Computed values

| Crystal | Space group | Theory | Result | measured |
|---|---|---|---|---|
| CsCl-type YAu | - | PET-OMAD-S (machine-learned potential) | directionally averaged linear coefficient of thermal expansion (CTE) at 300 K 14.71 ppm/°C; average Grüneisen parameter at 300 K 2.157; constant-pressure heat capacity at 300 K 50.38 J/(mol K); S(298.15 K) 100.48 J/(mol K) | - |
| EuGe2-type BaSi2 | - | PET-OMAD-S (machine-learned potential) | directionally averaged linear coefficient of thermal expansion (CTE) at 300 K 7.252 ppm/°C; average Grüneisen parameter at 300 K 0.714; constant-pressure heat capacity at 300 K 68.64 J/(mol K); S(298.15 K) 96.57 J/(mol K) | BaSi2 (Pnma): linear thermal expansion coefficient = 8.2 10⁻⁶/K (293 to 923 K) |
| Ga4Bi3Sb | P-43m | DFT (PBEsol) | directionally averaged linear coefficient of thermal expansion (CTE) at 300 K 6.144 ppm/°C; average Grüneisen parameter at 300 K 0.627; constant-pressure heat capacity at 300 K 193.68 J/(mol K); S(298.15 K) 353.60 J/(mol K) | - |
| Si3GeO8 | C2 | PET-OMAD-S (machine-learned potential) | directionally averaged linear coefficient of thermal expansion (CTE) at 300 K 22.61 ppm/°C; average Grüneisen parameter at 300 K 0.526; constant-pressure heat capacity at 300 K 192.4 J/(mol K); S(298.15 K) 200.5 J/(mol K) | - |
| L12 TiIr3 | Pm-3m | DFT (PBEsol) | directionally averaged linear coefficient of thermal expansion (CTE) at 300 K 6.511 ppm/°C; average Grüneisen parameter at 300 K 2.268; constant-pressure heat capacity at 300 K 97.32 J/(mol K); S(298.15 K) 130.36 J/(mol K) | - |
| VMoIr6 | Fm-3m | PET-OMAD-S (machine-learned potential) | directionally averaged linear coefficient of thermal expansion (CTE) at 300 K 7.484 ppm/°C; average Grüneisen parameter at 300 K 2.709; constant-pressure heat capacity at 300 K 193.36 J/(mol K); S(298.15 K) 267.20 J/(mol K) | - |
| Sc4Cu3Ag | Im-3m | DFT (PBEsol) | directionally averaged linear coefficient of thermal expansion (CTE) at 300 K 14.00 ppm/°C; average Grüneisen parameter at 300 K 1.725; constant-pressure heat capacity at 300 K 199.84 J/(mol K); S(298.15 K) 310.72 J/(mol K) | - |
| YBiV2O8 | I-4m2 | PET-OMAD-S (machine-learned potential) | directionally averaged linear coefficient of thermal expansion (CTE) at 300 K 5.472 ppm/°C; linear thermal expansion coefficient perpendicular to the c axis at 300 K 3.561 ppm/°C; CTE ∥ c at 300 K 9.293 ppm/°C; average Grüneisen parameter at 300 K 0.864; constant-pressure heat capacity at 300 K 230.2 J/(mol K); S(298.15 K) 260.4 J/(mol K) | - |
| scheelite-type CaMoO4 | I41/a | DFT (PBEsol) | directionally averaged linear coefficient of thermal expansion (CTE) at 300 K 12.43 ppm/°C; average Grüneisen parameter at 300 K 1.244; constant-pressure heat capacity at 300 K 115.08 J/(mol K); S(298.15 K) 123.06 J/(mol K) | linear thermal expansion coefficient = 15.9 10⁻⁶/K (scheelite, polycrystal, 298 to 1123 K, dilatometry), Grüneisen parameter = 0.884 (293 K, Hill average from single-crystal elastic constants), heat capacity = 114.3 J/(mol K) (298.15 K, low-temperature calorimetry), standard entropy = 122.6 J/(mol K) (single crystal, 298 K) |
| delafossite AgInO2 | R-3m | r2SCAN meta-GGA | directionally averaged linear coefficient of thermal expansion (CTE) at 300 K 5.969 ppm/°C; average Grüneisen parameter at 300 K 0.950; constant-pressure heat capacity at 300 K 82.60 J/(mol K); S(298.15 K) 104.72 J/(mol K) | - |
| chalcopyrite CuGaTe2 | I-42d | r2SCAN meta-GGA | directionally averaged linear coefficient of thermal expansion (CTE) at 300 K 9.593 ppm/°C; average Grüneisen parameter at 300 K 1.078; constant-pressure heat capacity at 300 K 96.88 J/(mol K); S(298.15 K) 160.56 J/(mol K) | linear thermal expansion coefficient = 6.9 10⁻⁶/K (chalcopyrite, 300 K) |
| geikielite (MgTiO3) | R-3 | DFT (PBEsol) | directionally averaged linear coefficient of thermal expansion (CTE) at 300 K 8.059 ppm/°C; average Grüneisen parameter at 300 K 1.389; constant-pressure heat capacity at 300 K 92.90 J/(mol K); S(298.15 K) 75.10 J/(mol K) | linear thermal expansion coefficient = 9.2 10⁻⁶/K (313 to 673 K, commercial dielectric ceramic grade), heat capacity = 91.9 J/(mol K) (geikielite, 298.15 K), standard entropy = 74.52 J/(mol K) (298 K) |
| α-GeTe | - | PET-OMAD-S (machine-learned potential) | directionally averaged linear coefficient of thermal expansion (CTE) at 300 K 14.77 ppm/°C; average Grüneisen parameter at 300 K 1.102; constant-pressure heat capacity at 300 K 49.42 J/(mol K); S(298.15 K) 87.04 J/(mol K) | linear thermal expansion coefficient = 23 10⁻⁶/K (298 K), heat capacity = 12.394 cal/(mol K) (298 K), standard entropy = 21.5 cal/(mol K) (298 K) |
| PdPtAl4 | P4/mmm | PET-OMAD-S (machine-learned potential) | directionally averaged linear coefficient of thermal expansion (CTE) at 300 K 7.562 ppm/°C; average Grüneisen parameter at 300 K 1.305; constant-pressure heat capacity at 300 K 137.34 J/(mol K); S(298.15 K) 169.86 J/(mol K) | - |
| rutile HfO2 | P42/mnm | DFT (PBEsol) | directionally averaged linear coefficient of thermal expansion (CTE) at 300 K 2.468 ppm/°C; average Grüneisen parameter at 300 K 0.646; constant-pressure heat capacity at 300 K 57.78 J/(mol K); S(298.15 K) 60.84 J/(mol K) | HfO2 (phase not stated): linear thermal expansion coefficient = 6.5 10⁻⁶/K (298 to 573 K, typical insulator ceramic), heat capacity = 60.3 J/(mol K) (298 K), standard entropy = 14.18 cal/(mol K) (298 K) |
| MgBe3P2N6 | P1 | PET-OMAD-S (machine-learned potential) | directionally averaged linear coefficient of thermal expansion (CTE) at 300 K 4.599 ppm/°C; average Grüneisen parameter at 300 K 1.042; constant-pressure heat capacity at 300 K 164.0 J/(mol K); S(298.15 K) 101.59 J/(mol K) | - |
| Cu | - | r2SCAN meta-GGA | directionally averaged linear coefficient of thermal expansion (CTE) at 300 K 14.34 ppm/°C; average Grüneisen parameter at 300 K 2.027; constant-pressure heat capacity at 300 K 24.29 J/(mol K); S(298.15 K) 31.70 J/(mol K) | linear thermal expansion coefficient = 17.7 10⁻⁶/K (annealed), Grüneisen parameter = 1.96 (derived from expansion, compressibility and heat capacity), heat capacity = 24.8 J/(mol K) (fcc, 273 to 373 K), standard entropy = 33.2 J/(mol K) (298.15 K, evaluated compilation) |
| calcite-type LuBO3 | - | DFT (PBEsol) | directionally averaged linear coefficient of thermal expansion (CTE) at 300 K 2.230 ppm/°C; average Grüneisen parameter at 300 K 0.409; constant-pressure heat capacity at 300 K 82.55 J/(mol K); S(298.15 K) 90.25 J/(mol K) | linear thermal expansion coefficient = 11.69 10⁻⁶/K (along c, 293 K, high-temperature powder XRD) |
| wurtzite AlP | P63mc | r2SCAN meta-GGA | directionally averaged linear coefficient of thermal expansion (CTE) at 300 K 2.859 ppm/°C; average Grüneisen parameter at 300 K 0.471; constant-pressure heat capacity at 300 K 40.96 J/(mol K); S(298.15 K) 40.84 J/(mol K) | AlP (F-43m): linear thermal expansion coefficient = 4.5 10⁻⁶/K (300 K), heat capacity = 10 cal/(mol K) (298 K); AlP (zinc blende, F-43m): standard entropy = 47 J/(mol K) (298 K) |
| cooperite (PtS) | - | PET-OMAD-S (machine-learned potential) | directionally averaged linear coefficient of thermal expansion (CTE) at 300 K 7.713 ppm/°C; average Grüneisen parameter at 300 K 1.444; constant-pressure heat capacity at 300 K 44.06 J/(mol K); S(298.15 K) 59.68 J/(mol K) | heat capacity = 43.4 J/(mol K) (cooperite (B17), 298 K), standard entropy = 55.1 J/(mol K) (cooperite, 298.15 K) |
| fcc Y | Fm-3m | PET-OMAD-S (machine-learned potential) | directionally averaged linear coefficient of thermal expansion (CTE) at 300 K 12.27 ppm/°C; average Grüneisen parameter at 300 K 1.022; constant-pressure heat capacity at 300 K 24.72 J/(mol K); S(298.15 K) 44.29 J/(mol K) | Y (P63/mmc): Grüneisen parameter = 1 (295 K, from tabulated expansion); Y (hcp, P63/mmc): linear thermal expansion coefficient = 10.6 10⁻⁶/K (298 K), heat capacity = 26.4 J/(mol K) (293 K); Y (α, P63/mmc): standard entropy = 44.4 J/(mol K) (298 K) |
| Cu3InRh2O6 | C2/m | PET-OMAD-S (machine-learned potential) | directionally averaged linear coefficient of thermal expansion (CTE) at 300 K 3.481 ppm/°C; average Grüneisen parameter at 300 K 0.579; constant-pressure heat capacity at 300 K 231.5 J/(mol K); S(298.15 K) 260.8 J/(mol K) | - |
| CaCu2Si2 | Fmmm | PET-OMAD-S (machine-learned potential) | directionally averaged linear coefficient of thermal expansion (CTE) at 300 K 13.45 ppm/°C; average Grüneisen parameter at 300 K 1.621; constant-pressure heat capacity at 300 K 114.75 J/(mol K); S(298.15 K) 137.30 J/(mol K) | - |
| SrCu2O2 | I41/amd | DFT (PBEsol) | directionally averaged linear coefficient of thermal expansion (CTE) at 300 K 12.78 ppm/°C; linear thermal expansion coefficient perpendicular to the c axis at 300 K 27.85 ppm/°C; CTE ∥ c at 300 K -17.35 ppm/°C; average Grüneisen parameter at 300 K 1.172; constant-pressure heat capacity at 300 K 108.05 J/(mol K); S(298.15 K) 152.55 J/(mol K) | - |